Simulation summary

Crystal, Symmetry, Case, Functional, Remark, Result, lab value
kagome-staircase manganese orthovanadate, -, -, r2SCAN+U, -, mean linear thermal expansion at 300 K 8.2 ppm/K; mean linear thermal expansion from 300 to 1000 K 9.3 ppm/K; fully quasi harmonic thermal expansion at 300 K 8.5 ppm/K; mean Gruneisen parameter at 300 K 1.03; thermal pressure at 300 K 2.7 MPa/K; zero point swelling 0.65 % of volume, -
ScFe2RuC, "P4/mmm, No. 123", -, r2SCAN + SOC, -, "orbital moments (spins along a, Fe) 0.053 μB", -
AgAsO2, "C2, No. 5", -, DFT-r2SCAN, -, elastic constant (C11) 80.3 GPa; elastic constant (C12) 36.7 GPa; elastic constant (C13) 40.8 GPa; elastic constant (C22) 72.8 GPa; elastic constant (C23) 30.3 GPa; elastic constant (C33) 75.1 GPa, -
germanium (Ge), -, complex of Bi at a substitutional site and N at a substitutional site (BiGe–NGe), DFT-HSE06, -, binding energy (positive if they attract) (Bi_Ge(+1) + N_Ge(-1) → Bi_Ge–N_Ge(0)) 1.40 eV, -
Ba3PtAl10O20, C2/m, electrons, r2SCAN + SOC, "The electrons are so heavy that they may hop rather than move in bands, which the calculation assumes", Seebeck coefficient at 600 K (doping 1e+18 per cm³) -754 μV/K; Seebeck coefficient at 600 K (doping 1e+19 per cm³) -556 μV/K; Seebeck coefficient at 600 K (doping 1e+20 per cm³) -357 μV/K; Seebeck coefficient at 600 K (doping 1e+21 per cm³) -150 μV/K, -
MgRuPtAl, "F-43m, No. 216", -, DFT-r2SCAN, -, mean Bader charge (Mg) 1.62 e; mean Bader charge (Ru) -1.40 e; mean Bader charge (Pt) -2.24 e; mean Bader charge (Al) 2.02 e, -
NaNpWO4(SO4), "C2, No. 5", -, DFT-r2SCAN, -, mean electron mass 5.70 electron masses, -
Zr2NbSi2, "P4/mbm, No. 127", -, DFT-r2SCAN, -, shear modulus 111 GPa; Young's modulus 270 GPa, -
Zr3Ru2Rh, "P4/mmm, No. 123", -, DFT-r2SCAN, -, colour CIELAB (L*) 74; colour CIELAB (a*) 4; colour CIELAB (b*) 1; colour CIELAB (C*) 4, -
amorphous La18.18Hf18.18O63.64, -, "F at an interstitial site (F_i), site-averaged", DFT-HSE06, this method missed its lab check; a learned potential made the glass, vertical level above valence band (charge 0 to -1) 2.75 eV; vertical level below conduction band (charge 0 to -1) 2.57 eV, -
SbAs2Se6 (110), "C2/c, No. 15", film thickness 15.8 Å, DFT-HSE06, -, computed band gap 0.0 eV, -
Co2RhGa3, "P4/mmm, No. 123", -, DFT-r2SCAN, -, "electrons per atom (filled shells, Co 3d) 8.0; band centre from the Fermi level (filled shells, Co 3d) -1.87 eV; electrons per atom (filled shells, Rh 4d) 8.4; band centre from the Fermi level (filled shells, Rh 4d) -3.08 eV; electrons per atom (filled shells, Ga 4s) 1.0; band centre from the Fermi level (filled shells, Ga 4s) -7.96 eV", -
ScPt2In, "Fm-3m, No. 225", -, SevenNet-0 (machine-learned potential), -, volume 18 Å³ per atom, -
Ac(OH)S, "P3m1, No. 156", -, DFT-r2SCAN, -, computed least direct gap with spin-orbit coupling 2.40 eV, -
K2SbB3O8, P21/c, -, r2SCAN shifted to the HSE06 gap, -, refractive index at 589 nm (at 3° from c) 1.62; refractive index at 589 nm (along b) 1.64; refractive index at 589 nm (nearly perpendicular to the bc plane) 1.67, -
diboron tetrafluoride (B2F4), "P2_1/c, No. 14", -, rev-vdW-DF2, -, volume 14 Å³ per atom, volume 14.07 Å³/atom (diffraction)